Mn2O(PO4) (space group Pnma) was studied in HSE06 hybrid DFT, where its calculated band gap equals 2.0 eV.
Within r2SCAN+U, LuCo(CO3)2 (space group #148) is found to have a calculated band gap of 1.5 eV.
The (11-20) facet of RbAlPH (space group #186) (film thickness 7.9 Å) was studied in HSE03, where its calculated band gap equals 2.3 eV.
LaAg2PuO2Se2 (space group #99) was studied in HSE06 hybrid DFT, where its calculated band gap equals 1.8 eV.
Within DFT (PBEsol), La2OsRhSi4 (space group Amm2) (-1% uniaxial strain along [100]) is found to have a calculated band gap of 0.0 eV.
Within HSE06 hybrid DFT, TlReBr6 (space group C2/c) is found to have a calculated band gap of 0.0 eV.
NaCsTe (space group #216) was studied in HSE12s, where its calculated band gap equals 2.3 eV.
Na2LiInBr2Cl4 (space group P1) (-0.8% uniaxial strain along [100]) was studied in r2SCAN meta-GGA, where its calculated band gap equals 3.9 eV.
Within r2SCAN meta-GGA, MgPb3S3Se (space group #160) is found to have a calculated band gap of 0.6 eV.
CH7N7O4 (space group Pc) (+3.6% biaxial strain in the (001) plane) was studied in HSE06+D3(BJ), where its calculated band gap equals 4.0 eV.
Within r2SCAN+rVV10, Sb2F5 (space group C2/c) is found to have a calculated band gap of 1.4 eV.
LaOsN3 (space group P21/c) was studied in r2SCAN meta-GGA, where its calculated band gap equals 0.2 eV.
Within HSE06 with spin-orbit coupling, CsTh2As2P (space group #164) is found to have a calculated band gap of 1.0 eV.
Within MS1, Zr2Ta3Nb3O12 (space group P1) is found to have a calculated band gap of 1.1 eV.
CrCoB3 (space group #63) was studied in r2SCAN meta-GGA, where its calculated band gap equals 0.0 eV.
RaZrF6 (space group #225) was studied in HSE06 hybrid DFT, where its calculated band gap equals 8.9 eV.
SrPtIrO6 (space group P312) was studied in r2SCAN meta-GGA, where its calculated band gap equals 0.5 eV.
cinnabar-type mercuric oxide (+1.5% equibiaxial strain in (11-20)) was studied in r2SCAN+D3(BJ) (remark: doubtful), where its calculated band gap equals 1.7 eV. Measurements on unstrained HgO (Pnma) find a band gap of 2.2 eV.
iron(III) niobate (space group #119) was studied in HSE06 hybrid DFT, where its calculated band gap equals 2.8 eV. As measured, FeNbO4 (alloy, Pbcn) has a band gap of 2.08 eV (photoelectrochemical spectral response).
Within HISS, cubic perovskite sodium tantalate is found to have a calculated band gap of 4.5 eV. When NaTaO3 (perovskite, Pnma) is measured, the band gap is 4.0 eV (powder, diffuse reflectance).
Within DFT (PBEsol), CoSn (space group P21/m) (on the lattice of AuSn) is found to have a calculated band gap of 0.0 eV. As measured, unstrained CoSn (P6/mmm) has a band gap of 0 eV (metallic, no gap).
Within HSE06 hybrid DFT, MnTe (space group I4/m) is found to have a calculated band gap of 0.0 eV. Measurements on MnTe (NiAs type, P63/mmc) find a band gap of 1.27 eV.
CdCuOS (space group #129) (-0.75% equibiaxial strain in (100)) was studied in TM, where its calculated band gap equals 0.0 eV.
C10H10Cl2CdN6O2 (space group #2) (+2.4% equibiaxial strain in (001)) was studied in HSE06+D3, where its calculated band gap equals 3.9 eV.